DFT results

compound	space group	functional	result	expt.
Rb3TaO8	I-42m	LDA	mean electron effective mass 1.32 m_e	-
CsLa2CuSe4	Cmcm	r²SCAN+rVV10	density 5.48 g/cm³; energy above competing phases -13 meV/atom; cohesive energy 4.86 eV/atom	-
Na7O2Br3	I4/mmm	r²SCAN	volume 20.1 Å³/atom	-
CaAl2Se4	I-4	GGA-PBEsol	lowest optical phonon at the zone centre (negative if imaginary) 77.28 cm⁻¹; mean electronic relative permittivity 6.069; long-wavelength refractive index (mean over directions) 2.463; birefringence (extraordinary less ordinary index) -0.113	-
sodium hydride (NaH)	Fm-3m	MS2	volume 13.5 Å³/atom	volume = 14.53 Å³/atom (diffraction)
K2LiCuF4	P4/mmm	r²SCAN	hole self-trapping energy 0.77 eV; depth of the self-trapped hole's level 3.23 eV	-
Ba2PtTe	Fm-3m	r²SCAN+rVV10	density 7.63 g/cm³; energy above competing phases 201 meV/atom; cohesive energy 4.55 eV/atom	-
KLaTe2	R-3m	r²SCAN	density 4.58 g/cm³; energy above competing phases -110 meV/atom; cohesive energy 4.10 eV/atom	-